Simulation summary

crystal & space group & system & theory & remark & result & measured \\
\hline
ZrHfN & Pmn2$_{1}$ & - & SOGGA & - & formation energy -1.42 eV/atom & - \\
CuPt$_{2}$Rh & P4/mmm & - & r2SCAN & - & Curie temperature 523 K; mean field temperature 706 K; Curie Weiss temperature 623 K; magnon bandwidth 909 meV & - \\
silver thiophosphate & P$\bar{4}$3n & conduction-band electrons & HSE06 + SOC & - & Seebeck coefficient at 600 K (doping 1e+18 per cm³) -399 μV/K; Seebeck coefficient at 600 K (doping 1e+19 per cm³) -210 μV/K; Seebeck coefficient at 600 K (doping 1e+20 per cm³) -71 μV/K & - \\
aluminum bromide & C2/m & - & r2SCAN+rVV10 shifted to the HSE06 gap & - & onset of direct absorption at 1 per μm 5.25 eV; theoretical onset above band gap 0.48 eV; onset of direct absorption at 10 per μm 5.55 eV; direct absorption at 589 nm 0.00 per μm; efficiency of an ideal solar cell 0.5 μm thick by direct absorption 0.0 % & - \\
Sc4RhCu2Ag & R-3m & - & r2SCAN & - & elastic constant (C11) 158 GPa; elastic constant (C12) 81.0 GPa; elastic constant (C13) 74.8 GPa; elastic constant (C33) 164 GPa; elastic constant (C44) 33.4 GPa; elastic constant (C14) -5.2 GPa & - \\
niobium arsenide & I4$_{1}$md & - & r2SCAN & metallic, and in good metals electrons carry most of the heat & bulk over shear modulus 1.77; longitudinal sound speed 6.17 km/s; transverse sound speed 3.50 km/s; mean sound speed 3.89 km/s; Debye temperature 446 K; minimum lattice thermal conductivity 1.1 W/(m K) & Debye temperature 450 K (Weyl semimetal phase, single crystal, calorimetric, thermal relaxation calorimetry) \\
NbPd2Pt & Pmmn & - & r2SCAN & - & bulk modulus 228 GPa & - \\
In$_{7}$Mg$_{12}$Sr$_{2}$ & P$\bar{3}$ & - & r2SCAN & - & states at the Fermi level per eV per atom of its element (Sr 4d) 0.50; states at the Fermi level per eV per atom of its element (In 5s) 0.043; states at the Fermi level per eV per atom of its element (In 5p) 1.00 & - \\